First-principles data

GaCdON (Pca2$_{1}$) | DFT-r2SCAN | orientationally averaged static dielectric constant ε(0): 11.2 | mean energy ⟨ħω⟩ of the polar phonon modes: 63 meV | mean energy of the phonon modes ⟨E$_{ph}$⟩: 42 meV
Ce$_{2}$Mg$_{17}$Ru$_{4}$ intermetallic (I-42m) | DFT-r2SCAN | average QTAIM atomic volume of Ce: 22.5 Å3 | average QTAIM atomic volume of Mg: 11.3 Å3 | average QTAIM atomic volume of Ru: 61.9 Å3
ZrPd$_{2}$Au$_{6}$ intermetallic (C2/m) | DFT-r2SCAN | ω$_{p}$: 4.25 eV | RMS Fermi velocity: 6.16 ×10⁵ m/s | ρ$_{0λ}$ product: 18.1 ×10⁻¹⁶ Ω m² | smallest principal plasma frequency: 4.16 eV | max. plasma freq.: 4.44 eV | product of resistivity and electron mean free path along the most favourable axis: 16.6 ×10⁻¹⁶ Ω m²
Mg3Pd4Ga7 (C2/m) | DFT-r2SCAN | Pd 4d orbital occupancy per atom: 9.3 | centre of gravity of the occupied Pd 4d states with respect to the Fermi energy: -3.87 eV | Ga 4s orbital occupancy per atom: 1.2 | centre of gravity of the occupied Ga 4s states with respect to the Fermi energy: -6.63 eV | Ga 4p orbital occupancy per atom: 2.3 | centre of gravity of the occupied Ga 4p states with respect to the Fermi energy: -3.48 eV
Na2Sn(OH)6 (R-3), holes | r2SCAN+SOC (remark: The holes are so heavy that they may hop rather than move in bands, which the calculation assumes) | Seebeck coefficient at 900 K and a carrier concentration of 1e+18 cm⁻³: 863 uV/K | Seebeck coefficient at 900 K and a carrier concentration of 1e+19 cm⁻³: 665 uV/K | Seebeck coefficient at 900 K and a carrier concentration of 1e+20 cm⁻³: 466 uV/K | Seebeck coefficient at 900 K and a carrier concentration of 1e+21 cm⁻³: 267 uV/K
MgMoF$_{6}$ (magnesium molybdenum fluoride) (C2/m) | DFT-HSE06 | calculated direct gap E$_{g}$^dir: 2.33 eV
SnTeSe$_{4}$ (P2/m) | r2SCAN+rVV10 | Sn-projected ⟨ω$_{ph}$⟩: 123 cm-1 | Te-projected ⟨ω$_{ph}$⟩: 110 cm-1 | Se-projected ⟨ω$_{ph}$⟩: 126 cm-1
CaPd$_{7}$Bi$_{2}$ intermetallic (I4/mmm) | DFT-r2SCAN | Bi quadrupolar coupling magnitude: 229 MHz | highest Bi NQR frequency: 38.2 MHz
BiCsLi₄RbSb (Pmm2), 2 GPa | evGW@r2SCAN | calculated direct gap E$_{g}$,dir: 1.889 eV
GeAs$_{2}$S$_{4}$ (R-3m) | rVV10 | wavenumber of the lowest-lying optical phonon at the Brillouin zone centre (negative if imaginary): -87.09 cm-1
RhNb$_{3}$P$_{6}$O$_{24}$ (R3) | DFT-r2SCAN | average QTAIM atomic volume of Rh: 11.7 Å3 | average QTAIM atomic volume of Nb: 8.8 Å3 | average QTAIM atomic volume of P: 2.8 Å3 | average QTAIM atomic volume of O: 16.1 Å3
Ta2Nb3C2N3 (P-6m2) | DFT-PBEsol | wavenumber of the lowest-lying optical phonon at the Brillouin zone centre (negative if imaginary): 78.75 cm-1 | ab-plane electron-phonon resistivity at room temperature: 20.45 μΩ cm | phonon-induced electrical resistivity in the c direction at room temperature: 165.5 μΩ cm | electron-phonon coupling constant λ: 0.382 | electron MFP at room temperature: 5.468 nm
AgOHF (P2$_{1}$2$_{1}$2$_{1}$) | DFT-r2SCAN | principal EFG component V$_{zz}$ at the Ag site: -10.8 ×10²¹ V/m² | EFG asymmetry parameter η at the Ag site: 0.25 | principal EFG component V$_{zz}$ at the O site: -4.87 ×10²¹ V/m² | EFG asymmetry parameter η at the O site: 0.36 | O quadrupolar coupling magnitude: 3.01 MHz | highest O NQR frequency: 0.882 MHz
PbZrO$_{3}$ (lead zirconate) (Amm2), conduction electrons | r2SCAN+SOC | (S²σ/τ)_max at room temperature: 5.3 ×10¹⁰ W/(m K² s) | (S²σ/τ)_max at T = 600 K: 14 ×10¹⁰ W/(m K² s) | (S²σ/τ)_max at T = 900 K: 26 ×10¹⁰ W/(m K² s)
Lu$_{2}$ZnTiO$_{6}$ (lutetium zinc titanium oxide) (R-3) | DFT-HSE06 (remark: without LO-TO splitting) | highest-frequency Γ mode without LO–TO splitting: 728 cm-1
NiMoO(PO4)2 (Pnma) | r2SCAN+U | net magnetization: 0.14 T
NbPt$_{6}$In intermetallic (P4/mmm) | DFT-r2SCAN | ω$_{p}$: 1.88 eV | RMS Fermi velocity: 3.78 ×10⁵ m/s | ρ$_{0λ}$ product: 62.5 ×10⁻¹⁶ Ω m² | smallest principal plasma frequency: 1.76 eV | max. plasma freq.: 2.08 eV | product of resistivity and electron mean free path along the most favourable axis: 48.9 ×10⁻¹⁶ Ω m²
HfNb$_{2}$VN$_{4}$ (hafnium niobium vanadium nitride) (P3m1), (11-20) slab, 5.9 Å thin film | DFT-r2SCAN | work function: 3.77 eV
orthorhombic CaVO3 (Pnma) | DFT-r2SCAN | formation enthalpy: -3.02 eV/atom
Ta2W, (001) film, about 10 Å thick, with Ti for the outermost Ta | DFT-PBEsol | mean distance to the closest neighbouring atom: 2.710 Å | thickness between the outermost atoms: 7.713 Å | substituent–host nearest-neighbor distance in the film: 2.678 Å
Rb$_{2}$GeF$_{4}$Br$_{2}$ (I4/mmm) | DFT-r2SCAN (remark: without LO-TO splitting) | highest-frequency Γ mode without LO–TO splitting: 582 cm-1
CaTiVO5 (C2/c) | r2SCAN+U (remark: without LO-TO splitting) | highest-frequency Γ mode without LO–TO splitting: 867 cm-1
non-crystalline Si$_{25.2}$Zr$_{6.4}$Al$_{3.4}$Mg$_{2.6}$O$_{44.9}$N$_{17.4}$ | r2SCAN+rVV10 (remark: a learned potential made the glass) | site-averaged Al Born charge: 2.84 e | site-averaged Mg Born charge: 2.10 e | site-averaged N Born charge: -2.28 e | site-averaged O Born charge: -1.98 e | site-averaged Si Born charge: 3.32 e | site-averaged Zr Born charge: 4.55 e
InTi$_{2}$N MAX phase(10-10) slab | DFT-r2SCAN | E$_{ads}$(H) from r2SCAN: -0.55 eV | r²SCAN adsorption energy of OH: -1.606 eV | E$_{ads}$(H) − E$_{ads}$(OH) (r²SCAN): 1.06 eV
Na$_{3}$AlSb$_{2}$ (sodium aluminum antimonide) (Ibam) | r2SCAN+rVV10 | m$_{h}$* (∥ c): 0.62 m_e | a-axis hole mass m$_{h}$,a: 0.68 m_e | hole effective mass along b: 1.6 m_e
tetragonal Ti$_{5}$Si$_{4}$(001)/cubic Rb$_{2}$S(111) stack | r2SCAN+rVV10 | shortest interatomic distance across the interface: 2.45 Å | interface dipole potential: 2.84 eV
Sc$_{3}$CO$_{2}$ (Immm) | DFT-r2SCAN | ε$_{2}$ at 0.5 eV excluding the intraband (Drude) term: 11 | ε$_{2}$ at 0.75 eV excluding the intraband (Drude) term: 2.7 | ε$_{2}$ at 1 eV excluding the intraband (Drude) term: 1.1 | ε$_{2}$ at 1.25 eV excluding the intraband (Drude) term: 0.56 | ε$_{2}$ at 1.5 eV excluding the intraband (Drude) term: 0.33 | ε$_{2}$ at 2 eV excluding the intraband (Drude) term: 0.89
SrF$_{2}$ (strontium fluoride) (Pnnm) | DFT-PBEsol | volume per atom: 19.2 Å³ per atom [experiment: SrF2 (Fm-3m): volume = 16.26 Å³/atom (diffraction)]
TbO(OH) (P21/m) | DFT-r2SCAN | electron density-of-states effective mass: 0.47 m_e | hole density-of-states effective mass: 2.27 m_e | smallest splitting between the lowest and next conduction bands near the conduction band minimum: 0.49 eV | effective electron mass m$_{n}$* in the direction of lowest mass: 0.39 m_e | heaviest principal electron mass: 0.57 m_e | absolute CBM offset between spin channels: 0.00 eV
Sr$_{3}$Cu intermetallic (P6$_{3}$/mcm) | r2SCAN+rVV10 | principal EFG component V$_{zz}$ at the Sr site: 2.18 ×10²¹ V/m² | EFG asymmetry parameter η at the Sr site: 0.75 | Sr quadrupolar coupling magnitude: 16.1 MHz | highest Sr NQR frequency: 2.56 MHz | principal EFG component V$_{zz}$ at the Cu site: -1.10 ×10²¹ V/m² | EFG asymmetry parameter η at the Cu site: 0.00
YTiNbO6 (P21/c) | DFT-r2SCAN | formation enthalpy: -3.41 eV/atom
NaTlO2 (R-3m) | r2SCAN+SOC (remark: The undoped crystal's own electrons and holes change the coefficient by 10 μV/K or more up to 10¹⁹ per cm³ at 900 K, and the second set's often at heavier doping and lower temperature too. Those values hang on the gap, and on giving electrons and holes the same relaxation time. r2SCAN usually makes a gap too narrow. HSE06 gives these bands a gap of 1.80 eV) | Seebeck coefficient α at 600 K without doping: -704 uV/K | Seebeck coefficient α at 900 K without doping: -461 uV/K